Computed values

| Crystal | Theory | μ_spin(Cr) [μB] | μ_spin(Pt) [μB] | experiment |
|---|---|---|---|---|
| Cu3Au-type CrPt3 | HSEsol | 3.29 | 0.14 | ordered moment = 2.88 μB (for Cr, polarized neutron diffraction), ordered moment = 0.27 μB (Cu3Au (L1_2) type, for Pt, 298 K, antiparallel to Cr moment, neutron diffraction) |